When Na2CrF4 (P21/c, Z = 2, diffraction) is measured, the unit cell volume is 181 Å³.
When V2O3 (C2/c, Z = 4, diffraction) is measured, the unit cell volume is 200 Å³.
When CeB4 (P4/mbm, 20 atoms per cell, diffraction) is measured, the unit cell volume is 213 Å³.
Researchers measured PbFe12O19 (magnetoplumbite (M-type), P63/mmc, 64 atoms per cell, 298 K) and found that its unit cell volume is 689 Å³.
Researchers measured GdCu2Si2 (I4/mmm, Z = 2, diffraction) and found that its unit cell volume is 154 Å³.
When NiCN2 (P63/mmc, 8 atoms per cell, 293 K, diffraction) is measured, the unit cell volume is 80 Å³.
Researchers measured YGa2 (P6/mmm, 3 atoms per cell, diffraction) and found that its unit cell volume is 63 Å³.
When Fe2P2O7 (P21/c, 22 atoms per cell, 296 K, diffraction) is measured, the unit cell volume is 228 Å³.
Researchers measured UGa2 (P6/mmm, Z = 1) and found that its unit cell volume is 62 Å³.
When ZnAs (Pbca, 16 atoms per cell, 300 K, diffraction) is measured, the unit cell volume is 312 Å³.
Researchers measured NiAs (B8, P63/mmc, Z = 2) and found that its unit cell volume is 57 Å³.
Researchers measured ZrV2O7 (cubic, Pa-3, Z = 4, ceramic, 423 K, XRD Rietveld refinement) and found that its unit cell volume is 685 Å³.
Researchers measured SrP2H6O9 (P-1, 36 atoms per cell, diffraction) and found that its unit cell volume is 382 Å³.
Researchers measured P (orthorhombic black phosphorus (A17), Cmce, 8 atoms per cell, neutron powder diffraction) and found that its unit cell volume is 152 Å³.
When C7H6F6IN (P-1, 42 atoms per cell, 90 K, diffraction) is measured, the unit cell volume is 507 Å³.
When GeSb4Te7 (trigonal, P-3m1, 12 atoms per cell) is measured, the unit cell volume is 373 Å³.
When Cs2(AuI2)(AuI4) (tetragonal distorted perovskite, I4/mmm, Z = 2, powder X-ray diffraction) is measured, the unit cell volume is 830 Å³.
Researchers measured Pr3RuO7 (Cmcm, 44 atoms per cell, diffraction) and found that its unit cell volume is 610 Å³.
When YSe (NaCl type, Fm-3m, 8 atoms per cell, 298 K) is measured, the unit cell volume is 186 Å³.
Researchers measured C7H6CoN4 (C2/c, Z = 4, 298 K, diffraction) and found that its unit cell volume is 864 Å³.
When InTi5Sb2 (tetragonal, I4/mcm, 32 atoms per cell) is measured, the unit cell volume is 634 Å³.
Researchers measured Rb2MoS4 (Pnma, 28 atoms per cell, 293 K, diffraction) and found that its unit cell volume is 845 Å³.
Researchers measured Ce(FeSb3)4 (Im-3, 34 atoms per cell, polycrystal, powder X-ray diffraction) and found that its unit cell volume is 764 Å³.
When NbO (cubic, Pm-3m, 6 atoms per cell) is measured, the unit cell volume is 75 Å³.
Researchers measured LaAlO3 (perovskite, R-3c, 30 atoms per cell, hexagonal axes) and found that its unit cell volume is 327 Å³.
Researchers measured Co2TiSn (L2_1, Fm-3m, 16 atoms per cell) and found that its unit cell volume is 224 Å³.
When FeF3 (P321, Z = 3, diffraction) is measured, the unit cell volume is 156 Å³.
Researchers measured SiC (4H, P63mc, 8 atoms per cell) and found that its unit cell volume is 82 Å³.
Researchers measured WFe2 (C14, P63/mmc, 12 atoms per cell) and found that its unit cell volume is 150 Å³.
Researchers measured C (diamond, Fd-3m, 8 atoms per cell, bulk) and found that its unit cell volume is 45 Å³.
When MnSb2O6 (trigonal chiral P321, P321, 27 atoms per cell, single crystal, 2 K, single-crystal neutron diffraction) is measured, the unit cell volume is 316 Å³.
Researchers measured Zn2SiO4 (R-3, hexagonal axes, Z = 18, diffraction) and found that its unit cell volume is 1570 Å³.